orthorhombic Ba2SiO4 (Pnma), at 3 GPa
functional: DFT-PBEsol
theoretical Eg: 4.9 eV

cubic InNb6Sn (Pm-3)
functional: MS2
theoretical Eg: 0.0 eV

cubic I3KSn
functional: LAK
theoretical Eg: 0.6 eV

alpha-CuGaO2, ε_biax = -1% in the (0001) plane
functional: DFT-HSE06
theoretical Eg: 2.5 eV
experiment: unstrained CuGaO2 (R-3m): band gap = 2.55 eV (powder, optical absorption)

monoclinic In4LuP5S20 (C2)
functional: an optimally tuned hybrid with spin-orbit coupling
theoretical Eg: 4.0 eV

zinc-blende GaP, at 0.5 gigapascals
functional: HSE06@PBE
theoretical Eg: 2.3 eV
experiment: GaP (F-43m) at ambient pressure: band gap = 2.35 eV (an indirect gap, at 1.3 K)

zinc-blende SiGe (F-43m), +0.5% biaxial strain in the (001) plane
functional: DFT-HSE06
theoretical Eg: 1.0 eV
experiment: Si0.5Ge0.5 (alloy, amorphous): optical gap = 1.45 eV (film, hydrogenated a-Si,Ge:H, about 50 at.% Ge, glow discharge, Tauc plot)

cubic Cl2Sr
functional: HSE06@PBE
theoretical Eg: 6.7 eV
experiment: band gap = 7.5 eV (Cl K and L2)

LiZnN (F-43m)
functional: DFT-PBEsol
theoretical Eg: 0.7 eV
experiment: band gap = 1.98 eV (photoacoustic spectroscopy)

hexagonal BaO6Pa2 (P63/mmc)
functional: r²SCANh
theoretical Eg: 4.6 eV

cubic TeZn (F-43m), at 1.5 gigapascals
functional: HSE06@PBE
theoretical Eg: 2.4 eV
experiment: TeZn (cubic, F-43m) at ambient pressure: band gap = 2.26 eV (300 K)

zinc-blende BP (F-43m), +1.5% biaxial strain in the (110) plane, other dimensions held
functional: HSE06@PBE
theoretical Eg: 1.9 eV
experiment: unstrained BP (F-43m): band gap = 2.02 eV